{"formula": "Al2 Pd9 Ti1", "sg": "P4/mmm, No. 123", "xc": "r2SCAN", "states at the Fermi level per eV per atom of its element (Ti 3d)": 0.64, "states at the Fermi level per eV per atom of its element (Pd 4d)": 0.57, "states at the Fermi level per eV per atom of its element (Al 3p)": 0.15}
{"formula": "CuO", "sg": "F-43m", "case": "+1.2% uniaxial strain along [110]", "experiment": "unstrained CuO (monoclinic tenorite, C2/c): highest zone-centre phonon = 633.5 cm⁻¹ (powder, in situ Raman)", "xc": "LDA", "remark": "without LO-TO splitting", "top optical phonon [cm-1]": 384}
{"formula": "Ce2 Cs2 O5", "sg": "C2/m, No. 12", "xc": "r2SCAN + spin-orbit coupling", "valence spin splitting [meV]": 0.00, "valence spin splitting coefficient α [eV Å]": 0.00, "conduction spin splitting [meV]": 0.00, "conduction spin splitting coefficient α [eV Å]": 0.00}
{"formula": "Ag(111) on CaTiO3(001) (orthorhombic perovskite structure)", "xc": "r2SCAN+rVV10", "spacing [Å]": 2.30}
{"formula": "Ba1 Bi1 Ca2 Na3 Sb2", "sg": "Amm2, No. 38", "xc": "r2SCAN+rVV10 shifted to the HSE06 gap", "refractive index at long wavelengths": 3.02, "electronic permittivity": 9.10, "refractive index at 589 nm": 4.08, "birefringence at long wavelengths": 0.010, "birefringence at 589 nm": 0.398, "onset of direct absorption at 1 per μm [eV]": 1.73}
{"formula": "Co3 Cr4 O24 P6", "sg": "P-1, No. 2", "case": "(001) surface plane, O termination above Cr, O and P", "xc": "r2SCAN+U", "calculated gap at face [eV]": 2.28}
{"formula": "Al1 Cu4 Ga5", "sg": "P-3m1, No. 164", "xc": "r2SCAN", "calculated band gap [eV]": 0.0}
{"formula": "Ag1 As1 O4 Pb1", "sg": "P-1, No. 2", "xc": "PBEsol", "hole mass (harmonic mean over directions) [m_e]": 2.105, "shear modulus (Hill average) [GPa]": 18.98, "Young's modulus (Hill average) [GPa]": 49.25, "Poisson's ratio (Hill average)": 0.298, "longitudinal speed of sound in a polycrystal [km/s]": 3.057}
{"formula": "O4 Sc1 V2", "sg": "I4_1/amd, No. 141", "xc": "r2SCAN", "Neel temperature [K]": 343, "mean field temperature [K]": 532, "Curie Weiss temperature [K]": -279, "magnon bandwidth [meV]": 151, "fastest magnon speed [km/s]": 30, "slowest magnon speed [km/s]": 25}
{"formula": "Ag2 Cl6 Rh1", "sg": "R-3, No. 148", "xc": "r2SCAN+rVV10", "layer net moment [μB per formula unit]": 1, "layer thickness between outermost nuclei [Å]": 2.73, "layer strain when freed [%]": -0.5, "layer spacing in the crystal [Å]": 5.43, "shortest contact between layers [Å]": 3.46}
{"formula": "Y2Re3Ir", "sg": "R-3m", "case": "(10-11) surface", "xc": "r2SCAN", "work function [eV]": 2.6}
{"formula": "Ta2CSeTe", "case": "sheet, two layers, parallel, Te over C", "xc": "LDA", "density of states within about 0.2 eV of the Fermi level [states/eV per atom]": 0.171, "binding energy of the two layers [J/m²]": 0.196}